{"compound": "BaRhO3", "space_group": "Pm-3m", "method": "r²SCAN", "mean atomic volume [Å^3/atom]": 13.0, "measured": "BaRhO3 (P63/mmc): volume 13.78 Å³/atom (diffraction)"}
{"compound": "YLi3Br6", "space_group": "C2/c", "method": "HSE06", "computed Eg [eV]": 5.29}
{"compound": "MgBaPF", "space_group": "P4/nmm", "method": "r2SCAN, of the electrons alone, at long wavelengths", "RI": 2.254, "double refraction": 0.283}
{"compound": "zinc-blende BP", "space_group": "F-43m", "system": "pressure: 12 GPa", "method": "HSE06", "computed Eg [eV]": 1.91, "measured": "BP (F-43m) at ambient pressure: band gap 2.02 eV"}
{"compound": "Au2LiRbS2", "space_group": "Cmme", "method": "r2SCAN+rVV10", "volumetric mass density [g/cc]": 6.62, "E_compound − E_competing phases [meV/atom]": 75, "energy of cohesion [eV atom⁻¹]": 3.46}
{"compound": "cryolite-type LuNa3F6", "method": "r²SCAN", "remark": "without LO-TO splitting", "maximum zone-center phonon frequency (no LO-TO splitting) [cm^-1]": 492}
{"compound": "zinc-blende CdS", "space_group": "F-43m", "system": "at 2 GPa", "method": "PBE0", "computed smallest valence-to-conduction band gap at the same k-point [eV]": 2.955, "measured": "CdS (sphalerite, F-43m) at ambient pressure: band gap 2.4 eV"}
{"compound": "alpha-HgI2", "system": "free-standing 2D crystal, 3-layer", "method": "r2SCAN+D3(BJ)", "energy of cleavage [J/m²]": 0.21}